Calculated properties

* monoclinic lithium metazirconate (#15): PBE0 computed band gap 6.35 eV [expt.: smallest direct gap = 5.5 eV (powder, UV-vis diffuse reflectance)]
* MnNi3Ga2 (#164): r2SCAN+rVV10 computed band gap 0.00 eV
* Cu2HfTe2Se (#12): HSE06 computed band gap 0.55 eV
* RuSF2 (#4): r2SCAN+rVV10 computed band gap 0.09 eV
* Na2Mg2FeH8 (#55): HSE06 computed band gap 4.03 eV
* Na3Sr3Sb2Bi (P-62m), (10-10) surface, 21.3 Å film: PBEsol computed band gap 0.44 eV
* In2Ga4As3Sb3 (#156): HSE12 computed band gap 0.38 eV
* Y2Pt9Al (#65): r2SCAN computed band gap 0.00 eV
* Sr2PtO4 (#55): HSE06 computed band gap 2.50 eV
* BaZnSnSb2 (#36): r2SCAN+rVV10 computed band gap 0.00 eV
* CdPu2O8 (#12): r2SCAN computed band gap 1.02 eV
* SrZnAsF (P4/nmm): HLE17 computed band gap 1.34 eV